{"formula": "CrHO2 (R3m, hexagonal axes, 12 atoms per cell, diffraction)", "source": "lab-measured", "unit cell volume": "104 Å³, or 8.67 Å³ per atom"}
{"formula": "MnNiSb (F-43m, 12 atoms per cell, single crystal)", "source": "lab-measured", "unit cell volume": "208.5 Å³, or 17.38 Å³ per atom"}
{"formula": "C10H9O4 (P-1, 46 atoms per cell, 200 K, diffraction)", "source": "lab-measured", "unit cell volume": "439.4 Å³, or 9.55 Å³ per atom"}
{"formula": "SrPd3O4 (NaPt3O4 type, Pm-3n, Z = 2)", "source": "lab-measured", "unit cell volume": "197.6 Å³, or 12.35 Å³ per atom"}
{"formula": "CaP4H2O12 (P21/c, 38 atoms per cell, diffraction)", "source": "lab-measured", "unit cell volume": "486.2 Å³, or 12.79 Å³ per atom"}
{"formula": "Mo5Si3 (W5Si3 type, I4/mcm, 32 atoms per cell)", "source": "lab-measured", "unit cell volume": "457.4 Å³, or 14.29 Å³ per atom"}
{"formula": "NaCO2 (P21/c, 16 atoms per cell, 295 K, diffraction)", "source": "lab-measured", "unit cell volume": "190.8 Å³, or 11.92 Å³ per atom"}
{"formula": "Nb3Bi (A15, Pm-3n, 8 atoms per cell, high-pressure synthesised)", "source": "lab-measured", "unit cell volume": "150.6 Å³, or 18.82 Å³ per atom"}
{"formula": "Mo5Si3 (W5Si3 type, I4/mcm, Z = 4)", "source": "lab-measured", "unit cell volume": "457.4 Å³, or 14.29 Å³ per atom"}
{"formula": "SmCu4Ag (AuBe5 type, F-43m, Z = 4, powder, X-ray diffraction)", "source": "lab-measured", "unit cell volume": "371.1 Å³, or 15.46 Å³ per atom"}
{"formula": "Lu3Fe5O12 (garnet, Ia-3d, Z = 8, 298 K)", "source": "lab-measured", "unit cell volume": "1847 Å³, or 11.55 Å³ per atom"}
{"formula": "NdFeSi (PbFCl type, P4/nmm, Z = 2)", "source": "lab-measured", "unit cell volume": "113.5 Å³, or 18.91 Å³ per atom"}